Calculated properties

compound, symmetry, case, functional, remark, result, observed
Sr₂Sn₂Bi, Cmmm, -, PET-OMAD-S (machine-learned potential), -, mean atomic volume 32.5 Å^3/atom, -
Ba4YSn3O12, Im-3m, -, r2SCAN meta-GGA, -, C11 271 GPa; C12 79.8 GPa; C44 73.7 GPa, -
MgYRh, Pnma, "point defect Ag_Mg, 1/8 substitution", mBEEF, -, density of states within about 0.4 eV of the Fermi energy 0.469 states/eV per atom, -
HfTi₂Ni₄As₄, Pm, -, r2SCAN meta-GGA, -, E_f -0.76 eV atom⁻¹, -
η-AuSn4, Ccce, -, r2SCAN meta-GGA, -, E_f 0.03 eV atom⁻¹, "AuSn4 (η, PtSn4 type, Aea2): formation enthalpy -39.5 kJ/mol"
Sn₆SeTe₅, C2/m, -, DFT (PBEsol), -, E_f -0.31 eV atom⁻¹, -
Pt₂SnS₆, C2/m, "point defect N_S, 4i site at (0.33, 0, 0.9), under the growth conditions most favorable for the defect", r2SCAN+rVV10 with HSE06 band edges, -, E_form at the VBM (q = 0) 3.44 eV; E_form at the VBM (q = -1) 4.49 eV, -
Fe₂Ge₃, R-3c, -, r2SCAN meta-GGA, -, mean atomic volume 15.6 Å^3/atom, -
Pt₂CoAl, I4/mmm, -, r2SCAN with spin–orbit coupling, -, total spin magnetisation (μ₀M_spin) 0.46 T, -
Ca₂CuGe₂, C2/m, -, PET-OMat-S (machine-learned potential), -, lowest optical-branch frequency at the BZ center (negative for an imaginary mode) 73.81 1/cm, -
BaPdWO6, P312, at 300 K, r2SCAN meta-GGA, -, third-order anharmonic force in classically sampled thermal configurations as a percent of the harmonic force 16; percent 4-phonon contribution to τ⁻¹ of heat-carrying phonons 6; 100 × κC/(κP + κC) 5, -
C15 YRh₂, -, "point defect V_Rh⁰, Rh-rich limit", r2SCAN meta-GGA, -, defect formation energy (no ionic relaxation) 2.48 eV; change in net magnetic moment 0.0 μ_B, -
LiSrBiMoO6, P21, -, "derived from HSE06, and from the study of self-trapping (r2SCAN, with the carrier's self-interaction removed), with any spin-orbit correction", -, "computed bandgap with any SOC correction, minus the depth of the electron polaron level 1.90 eV", -
MgFeO₄, Cmcm, -, HSE06 hybrid DFT, -, computed band gap 2.65 eV, -
TlCr₂PaO₈, C2/m, -, r2SCAN meta-GGA, -, electron occupation of the 6d subshell per protactinium atom 1.6; VBM-referenced center of mass of the occupied Pa 6d partial DOS -5.26 eV; electron occupation of the 5f subshell per protactinium atom 1.5; VBM-referenced center of mass of the occupied Pa 5f partial DOS -4.08 eV; electron occupation of the 2p subshell per oxygen atom 4.6; VBM-referenced center of mass of the occupied O 2p partial DOS -4.25 eV, -
HgZn₂S₃, Fdd2, "point defect S_Zn, Wyckoff site 8a, x = 0, y = 0, z = 1.0", r2SCAN with HSE06 band edges, -, N_unpaired (q = +2) 0.00; N_unpaired (q = +1) 1; N_unpaired (q = 0) 0.00; N_unpaired (q = -1) 1; N_unpaired (q = -2) 0.00, -
CaScSn, P4/nmm, -, r2SCAN meta-GGA, -, C11 86.3 GPa; C12 21.4 GPa; C13 27.7 GPa; C33 96.3 GPa; C44 29.2 GPa; C66 33.2 GPa, -
Ca3Ag3Sn, C2/m, -, r2SCAN meta-GGA, -, EFG Vzz (Sn) 7.77 ×10²¹ V/m²; asymmetry parameter of the electric field gradient at Sn 0.35, -
LaCo₄Al, Cmmm, -, r2SCAN meta-GGA, -, EFG Vzz (La) 11.1 ×10²¹ V/m²; asymmetry parameter of the electric field gradient at La 0.97; absolute value of the nuclear quadrupole coupling constant of lanthanum 55.1 MHz; position of the highest-frequency peak in the lanthanum NQR spectrum 10.6 MHz; EFG Vzz (Al) -1.94 ×10²¹ V/m²; asymmetry parameter of the electric field gradient at Al 0.56, -
Zr₆CrSn₂, P-62m, -, r2SCAN meta-GGA, -, DOS(EF) (with SOC) 0.70 per eV per atom, -
KTl₂TaS₄, Pmn2₁, -, r2SCAN+rVV10, -, computed smallest valence-to-conduction band separation at the same k-point 2.49 eV; computed band gap with SOC 2.13 eV, -
Mn3B2, P4/mbm, -, r2SCAN meta-GGA, -, CIELAB lightness L* 82; a* coordinate in CIELAB color space 1; CIELAB b* 8; chroma in the CIE L*a*b* colour space 8, -
RhSi, P21/c, -, r2SCAN with spin–orbit coupling, "The undoped crystal's own electrons and holes change the coefficient by 10 μV/K or more up to 10²⁰ per cm³ at 300 K, up to 10²¹ at 600 K and up to 10²¹ at 900 K, and the second set's often at heavier doping and lower temperature too. Those values, of which some even have their sign reversed, hang on the overlap, and on giving electrons and holes the same relaxation time. HSE06 gives these bands no gap", Seebeck coefficient S of the undoped material in its most conductive direction at 300 K -8 uV/K; Seebeck coefficient S of the undoped material in its most conductive direction at 600 K -21 uV/K; Seebeck coefficient S of the undoped material in its most conductive direction at 900 K -32 uV/K; intrinsic S at T = 300 K along the principal axis with the second-largest σ -19 uV/K; intrinsic S at T = 600 K along the principal axis with the second-largest σ -34 uV/K; intrinsic S at T = 900 K along the principal axis with the second-largest σ 15 uV/K, -
ScNi₄As₂, P4₂/mnm, pH: 7, "a Pourbaix diagram (r2SCAN, with tabulated energies of ions and oxides)", -, "energy above the Pourbaix hull at pH = 7 and E = 0 V 0.43 eV atom⁻¹; fraction of atoms, not counting oxygen and hydrogen, that pass into solution or the gas phase at pH 7 and a potential of 0 V 0.00 %; volume ratio of oxygen-containing solid products to the parent phase at pH 7 and 0 V 0.3", -